Within PBEsol, Ba₄CaSn₃O₁₂ in Im3̄m is found to have a lattice constant a of 8.402 Å.
Within PBEsol, FeSn₂ in Fddd (spins ferromagnetic) is found to have a lattice constant a of 5.302 Å, a lattice constant b of 9.258 Å, a lattice constant c of 17.93 Å, a density of 8.852 g/cm³ and a mean distance to the nearest neighbour of 2.712 Å.
Within MS2, alpha-MoSi2 in I4/mmm is found to have a lattice constant a of 3.194 Å and a lattice constant c of 7.840 Å. Measurements on it find a = 3.206, c = 7.877 Å (tetragonal).
Y₂SSe₂ in Immm (-1.5% biaxial strain in the (100) plane) was studied in r²SCAN, where its lattice constant a equals 4.009 Å, its lattice constant b equals 5.586 Å, its lattice constant c equals 12.16 Å, its density equals 4.486 g/cm³, its mean distance to the nearest neighbour equals 2.779 Å and its shortest distance from Y to its first shell of neighbours equals 2.761 Å.
Within B3LYP, empressite (AgTe) (remark: it relaxed far from the starting structure) is found to have a lattice constant a of 23.612 Å, a lattice constant b of 8.949 Å and a lattice constant c of 5.019 Å. Experiment gives it a = 20.1, b = 8.882, c = 4.614 Å (diffraction, on the paper's own axes).
Ba₂CaV₂O₇ in Cmc2₁ was studied in PBE+U, where its lattice constant a equals 20.64 Å, its lattice constant b equals 5.664 Å and its lattice constant c equals 5.676 Å.
FeN₂ in Pnnm was studied in PBEsol, where its lattice constant a equals 3.823 Å, its lattice constant b equals 4.565 Å and its lattice constant c equals 2.528 Å.
chalcopyrite CuAlTe₂ was studied in HSE06, where its lattice constant a equals 6.067 Å, its lattice constant c equals 12.00 Å, its density equals 5.197 g/cm³, its mean distance to the nearest neighbour equals 2.611 Å, its shortest distance from Cu to its first shell of neighbours equals 2.604 Å and its longest distance from Cu to its first shell of neighbours equals 2.604 Å. In the lab, CuAlTe2 (I-42d) shows a = 6.023, c = 11.923 Å (chalcopyrite, 300 K, X-ray powder diffraction) and a density of 5.5 g/cm³ (chalcopyrite).
SrMg in Pm3̄m was studied in r²SCAN, where its lattice constant a equals 4.197 Å, its density equals 2.514 g/cm³ and its mean distance to the nearest neighbour equals 3.635 Å.
Within vdW-DF-cx, CdCl2-type MnCl₂ is found to have a lattice constant a of 3.634 Å and a lattice constant c of 17.799 Å. Experiment gives MnCl2 (R-3m) a = 3.69, c = 17.461 Å (rhombohedral, 298 K, hexagonal axes, X-ray powder diffraction).
Within HSE06, the point defect Sb_S in Ba₂SH₂ in P3̄m1 (1 in 6) is found to have a lattice constant a of 4.564 Å, a lattice constant c of 7.348 Å, a mean distance from the doped site to its 6 nearest neighbours of 3.391 Å and a change in volume per atom of 3.207 %.
Within HSE06+D3, C20H16Br2 in P-1 (at 3 GPa) is found to have a lattice constant a of 3.996 Å, a lattice constant b of 7.202 Å, a lattice constant c of 12.14 Å, a density of 2.024 g/cm³, a mean distance to the nearest neighbour of 1.176 Å and a shortest distance from H to its first shell of neighbours of 1.079 Å.